Computed values

tetragonal MgAs2 (I4122, tetragonal), at 1 GPa | DD-RSH-CAM | computed band gap: 1.45 eV
monoclinic Sc6AsP2Sb3 (C2/m, monoclinic) | r2SCAN+SOC | computed band gap: 0.00 eV
NaBi3O2(PO4)2 (P1) | DFT-HSE06 | computed band gap: 4.64 eV
trigonal InSe (indium(II) selenide) (P-3m1, trigonal) | DFT-HSE06 | computed band gap: 0.98 eV [observed: InSe (phase not stated): band gap = 1.26 eV]
Fr2TlAlH6 (Fm-3m) | DFT-HSE06 | computed band gap: 1.74 eV
hexagonal Cu5In (10-10) (P-62m, hexagonal), 7.9 Å film | DFT (LDA) | computed band gap: 0.00 eV
triclinic CdHBr (P1, triclinic) | DFT-HSE06 | computed band gap: 2.72 eV
orthorhombic BeGeCl4 (Cmcm, orthorhombic) | DFT-HSE06 | computed band gap: 4.91 eV
trigonal MgAu3In2 (P-3m1, trigonal), on the lattice of MgRh3In2 | DFT-HSE06 | computed band gap: 0.00 eV
orthorhombic LaTaN2O (Fmmm, orthorhombic), started as C2/m | DFT-HSE06 | computed band gap: 1.60 eV [observed: LaTaN2O (perovskite): optical gap = 2.0 eV (powder, from absorption onset wavelength, diffuse reflectance)]
Li6CrCl8 (I4/mmm) | DFT-HSE06 | computed band gap: 2.93 eV
Zr2Te3SeCl4 (Cm), +4.5% shear strain between [100] and [010] | DFT-r2SCAN (remark: doubtful: two programs disagree under PBEsol) | computed band gap: 0.93 eV
BaLaCuS3 (Cmcm) | DFT-HSE06 | computed band gap: 2.25 eV
perovskite potassium zinc trifluoride, on the r2SCAN structure | G₀W₀@r2SCAN | computed band gap: 8.35 eV
orthorhombic InI (indium monoiodide) (Cmcm, orthorhombic), on the r2SCAN+rVV10 structure | G₀W₀@PBE | computed band gap: 1.77 eV
orthorhombic SnGeO3 (Cmcm, orthorhombic) | N12-SX (remark: doubtful) | computed band gap: 1.00 eV
triclinic C12H22O4Pb (lead caproate) (P-1, triclinic) | DFT-HSE06 | computed band gap: 5.58 eV
tetragonal TbCr2Si2C (P4/mmm, tetragonal) | DFT-r2SCAN (remark: 4f levels left out) | computed band gap: 0.00 eV
Cu2MgSiSeS3 (Pmn21) | an optimally tuned hybrid with spin-orbit coupling | computed band gap: 3.08 eV
orthorhombic Ti2Ga (Cmcm, orthorhombic), +1.5% shear strain between [001] and [100] | DFT-PBEsol | computed band gap: 0.00 eV
orthorhombic BaSr2O3 (Immm, orthorhombic) | DFT-HSE06 | computed band gap: 3.90 eV
rhombohedral Sn5SiN8 (R-3m, rhombohedral), on the lattice of Sn5GeN8 | GLLB-SC | computed band gap: 1.15 eV
tetragonal MgScNO (P4/mmm, tetragonal), at 10 GPa | HSEsol | computed band gap: 1.79 eV
α-cristobalite GeO2 (P41212) | GW (G₀W₀@r2SCAN) | computed band gap: 6.79 eV [observed: GeO2 (rutile, P42/mnm): band gap = 4.68 eV (10 K, optical absorption)]
monoclinic BaTe2 (barium ditelluride) (C2/c, monoclinic) | DFT-HSE06 | computed band gap: 0.98 eV
β-cobalt tetraborate | GW (G₀W₀@r2SCAN) | computed band gap: 5.37 eV
cubic Ir2ZnIn (Fm-3m, cubic) | DFT-r2SCAN | computed band gap: 0.00 eV
Li3WO3F3 (R3) | GW (G₀W₀@PBE) | computed band gap: 7.56 eV
In4P3As (P-43m), on the lattice of In4P3Sb | r2SCANh | computed band gap: 0.91 eV
orthorhombic CaHfS3 (calcium hafnium sulfide) (Pnma, orthorhombic) | DFT-r2SCAN | computed band gap: 1.83 eV
cubic SnS2 (stannic sulfide) (Fd-3m, cubic), +1.2% shear strain between [001] and [110] | HLE16 | computed band gap: 1.87 eV [observed: unstrained SnS2 (CdI2 type, P-3m1): band gap = 2.22 eV (single crystal, 300 K, indirect, allowed transitions, optical absorption)]
Pd5Zn4Al (P4/mmm) | HSE12+SOC | computed band gap: 0.00 eV